DFT results

| Formula | Space group | Theory | Result | experimental value |
|---|---|---|---|---|
| GaMo4S8 | F-43m | HSE | largest absolute integrated magnetization in any Mo atomic sphere 0.18 μ_B | - |
| AlCrO$_{6}$U | P$\bar{3}$1c | HSE | largest absolute integrated magnetization in any Cr atomic sphere 2.41 μ_B | - |
| F$_{6}$MnSnTl$_{2}$ | R$\bar{3}$ | HSE | largest absolute integrated magnetization in any Mn atomic sphere 4.27 μ_B | - |
| Rb$_{2}$RhS$_{2}$ | Immm | HSE | largest absolute integrated magnetization in any Rh atomic sphere 0.64 μ_B | - |
| Br$_{8}$PuTl$_{2}$U | P2/m | HSE | largest absolute integrated magnetization in any Pu atomic sphere 4.79 μ_B; largest absolute integrated magnetization in any U atomic sphere 2.76 μ_B | - |
| MgIr2O6 | P321 | HSE | largest absolute integrated magnetization in any Ir atomic sphere 0.78 μ_B; largest absolute integrated magnetization in any O atomic sphere 0.28 μ_B | - |
| Mn$_{3}$O$_{8}$V$_{2}$ | I$\bar{4}$ | HSE | largest absolute integrated magnetization in any Mn atomic sphere 4.29 μ_B | Mn3O8V2 (Cmce): ordered moment 4 μB (for Mn, 3.04 K, neutron powder diffraction) |
| CoO$_{6}$RuSr$_{3}$ | C2/c | HSE | largest absolute integrated magnetization in any Co atomic sphere 2.63 μ_B; largest absolute integrated magnetization in any Ru atomic sphere 1.15 μ_B; largest absolute integrated magnetization in any O atomic sphere 0.16 μ_B | - |
| Cu$_{3}$MgO$_{14}$V$_{4}$ | P1 | HSE | largest absolute integrated magnetization in any Cu atomic sphere 0.76 μ_B | - |
| As$_{4}$Fe$_{3}$O$_{16}$Zn$_{3}$ | P2$_{1}$/c | HSE | largest absolute integrated magnetization in any Fe atomic sphere 3.44 μ_B | - |
| Cl6 Ni1 Sb1 Tl1 | P312 | HSE | largest absolute integrated magnetization in any Ni atomic sphere 1.70 μ_B | - |
| Ag2AlTi2S6 | C2/m | HSE | largest absolute integrated magnetization in any Ti atomic sphere 0.41 μ_B | - |